DFT results

r2SCAN gives orthorhombic intermetallic TmZn2 [Imma] a lightness in the CIE L*a*b* color space of 79, an a* coordinate in CIELAB color space of 0.00, a b* value of 12 and a C*ab of 12. r²SCAN+rVV10 with HSE06 band edges gives KAgO(101) on top of hexagonal MoS2(0001) an Ev(KAgO) - Ev(MoS2) of 0.456 eV and an Ec(KAgO) - Ec(MoS2) of 1.97 eV. PBEsol predicts that orthorhombic O2 Si1 [Ibam] (-3.6% (010) biaxial strain) has a theoretical minimum direct band gap of 5.717 eV. Experiment gives unstrained O2 Si1 (P42/mnm) an optical gap of 8.75 eV (single crystal, 290 K, optical absorption threshold). r²SCAN+D3(BJ) gives tetragonal H4 I1 P1 [P4/nmm] a theoretical largest Eg near the Fermi energy of 4.255 eV and a theoretical highest occupied to lowest unoccupied eigenvalue gap of 4.255 eV. r²SCAN+rVV10 predicts that FeNi3(111) grown on Xe(111) has a d_min (film–substrate) of 3.57 angstrom and a dipole-induced potential shift at the interface of 0.620 eV. PBEsol gives hexagonal vanadium molybdenum nitride (V5MoN6) [P-62m] (remark: without LO-TO splitting) a highest phonon wavenumber at q = 0 (without LO–TO splitting) of 695 cm⁻¹. r²SCAN+U predicts that Y3FeO6 [Cmc21] has an Y a-axis RMS displacement at 298 K of 0.065 angstrom, a square root of the b-axis mean-square displacement of Y at 298 K of 0.067 angstrom, a root mean square atomic displacement (Y, ∥ c, 298 K) of 0.063 angstrom, a Fe a-axis RMS displacement at 298 K of 0.077 angstrom, a square root of the b-axis mean-square displacement of Fe at 298 K of 0.070 angstrom and a root mean square atomic displacement (Fe, ∥ c, 298 K) of 0.058 angstrom. r²SCAN+rVV10 gives TbVO4(100) grown on GaS(0001) an interfacial work of separation of 0.329 J/m2, a d_min (film–substrate) of 2.94 angstrom and a dipole-induced potential shift at the interface of 0.255 eV. HSE06 predicts that interstitial Se (Se_i) in tetragonal Al2 Se2 Te1 [I4_1md] has a (+/0) donor level above the valence band of 0.30 eV, a (+/0) donor level below the conduction band of 2.99 eV, a (0/-) acceptor level above the valence band of 2.29 eV and a (0/-) acceptor level below the conduction band of 0.99 eV. r²SCAN+rVV10 predicts that V4Co [Fmmm] (at 12 GPa) has an atomic volume of 11.8 A^3/atom. r²SCAN+SOC predicts that holes in ZnRh2O4 spinel (remark: The undoped crystal's own electrons and holes change the coefficient by 10 μV/K or more up to 10¹⁸ per cm³ at 900 K, and the second set's often at heavier doping and lower temperature too. Those values hang on the gap, and on giving electrons and holes the same relaxation time. r2SCAN usually makes a gap too narrow. HSE06 gives these bands a gap of 2.92 eV) has a Seebeck coefficient at room temperature and a carrier concentration of 1e+18 cm⁻³ of 780 μV/K, a Seebeck coefficient at room temperature and a carrier concentration of 1e+19 cm⁻³ of 582 μV/K, a Seebeck coefficient at room temperature and a carrier concentration of 1e+20 cm⁻³ of 385 μV/K and a Seebeck coefficient at room temperature and a carrier concentration of 1e+21 cm⁻³ of 199 μV/K. r2SCAN predicts that CoAl6Ge2 [P-62m] has a ⟨V_Bader⟩(Co) of 30.9 Å3, a ⟨V_Bader⟩(Al) of 9.0 Å3 and a ⟨V_Bader⟩(Ge) of 28.3 Å3. HSE06 gives the neutral Se vacancy (VSe) (site 1 of 4) in hexagonal tantalum tungsten molybdenum selenide (TaW2MoSe8) [P-6m2] (relative to the pure elements, supercell of 36 atoms) (remark: doubtful: it includes the strain energy of another functional's geometry) an E_f of 3.25 eV. r2SCAN gives orthorhombic Fe1 P1 S1 [Pmn2_1] a shortest P–S distance of 2.19 angstrom and a shortest Fe–P distance of 2.22 angstrom. r2SCAN predicts that Sc5Sb2As [Pnma] has a ⟨V_Bader⟩(Sc) of 13.8 Å3, a ⟨V_Bader⟩(Sb) of 37.4 Å3 and a ⟨V_Bader⟩(As) of 32.3 Å3. r²SCAN+rVV10 gives YH2(111) grown on BeO(11-20) (remark: this method failed a lab check: work of separation) an interfacial work of separation of 1.22 J/m2. r²SCAN with HSE06 band edges predicts that S on Si's site in La3AgSiS7 [P63] has a number of unpaired electrons per defect of charge +2 of 0.00, a number of unpaired electrons per defect of charge +1 of 1, a number of unpaired electrons per defect of charge 0 of 0.00, a number of unpaired electrons per defect of charge -1 of 1 and a number of unpaired electrons per defect of charge -2 of 0.00. r2SCAN gives the 99Ru nuclear gamma resonance (NGR) spectrum of cubic intermetallic La2RuAg [Fm-3m] a Ru Mössbauer shift δ (w.r.t. Ru metal) of 0.07 mm/s and an e²qQ for Ru of 0.00 mm/s. r2SCAN gives orthorhombic strontium calcium palladium silicide (SrCaPdSi3) [Fmmm] a small-sphere absorption in water over the 400–700 nm range of 14 μm²/μm³ and a small-sphere absorption in water over the 700–1350 nm range of 8.3 μm²/μm³. PBEsol predicts that orthorhombic Ag1 S1 Se1 Y1 [Cmm2] (remark: doubtful) has an εs of 18.4. HSE06 gives an interstitial hydrogen atom at the interface of AlN grown on (0001)-oriented GaN (2.85 × 10¹⁴ atoms per square centimeter) a segregation energy E_seg from the AlN interior of 0.00 eV and a change in the band offsets of AlN relative to GaN of -0.17 eV. PBEsol+DMFT predicts that cubic silver vanadium telluride (Ag3VTe4) [P-43m] has a long-time d-shell moment in the paramagnet (maximum over sites) of 0.152 μB and a largest equal-time local magnetic moment of any d shell of 1.858 μB. EAM (force field) gives orthorhombic intermetallic Co2PtAl4 [Imm2] (remark: doubtful: it relaxed to a cell whose proportions differ from the given one's by over 8%) a bulk elastic modulus of 121 GPa. r²SCAN+rVV10 gives rhombohedral Rh1 Ru1 Te2 Tm1 Zr1 [R3m] an atomic volume of 21.2 A^3/atom. r2SCAN gives orthorhombic strontium nickel phosphide (SrNi4P2) [Cmmm] a N(EF) of 0.80 per eV per atom. r2SCAN predicts that orthorhombic cesium rubidium magnesium fluoride (CsRb2MgF5) [Immm] has a 5p orbital population per Cs atom (occupied states) of 5.9, an occupied Cs 5p band centre relative to the VBM of -4.74 eV, a 4p orbital population per Rb atom (occupied states) of 6.0, an occupied Rb 4p band centre relative to the VBM of -7.30 eV, a 2p orbital population per F atom (occupied states) of 5.8 and an occupied F 2p band centre relative to the VBM of -0.72 eV. r2SCAN predicts that monoclinic F1 Nb3 O7 [Cm] has a theoretical change in the smallest direct energy gap per unit volumetric strain of -1.26 eV and a K of 173 GPa. r2SCAN predicts that hexagonal intermetallic ZrPdIn [P-62m] has a ⟨V_Bader⟩(Zr) of 15.3 Å3, a ⟨V_Bader⟩(Pd) of 22.5 Å3 and a ⟨V_Bader⟩(In) of 20.5 Å3. r²SCAN+rVV10 gives orthorhombic beryllium zirconium telluride (BeZrTe) [Cmmm] a density of states at the Fermi level with spin-orbit coupling of 0.26 per eV per atom. HSE06+D3 gives skippenite (Bi2TeSe2) [R-3m] an atomic volume of 28.9 A^3/atom. Experimentally, it has a volume of 29.43 Å³/atom (diffraction). PBEsol predicts that hexagonal Ba3 N1 P1 [P6_3/mmc] has a softest optical mode frequency at q = 0 (negative if unstable) of -35.73 cm⁻¹. HSE06 predicts that the Zn 2p3/2 core level of ZnAlAsS [R3m] has an EB measured from E_VBM of 1018.75 eV.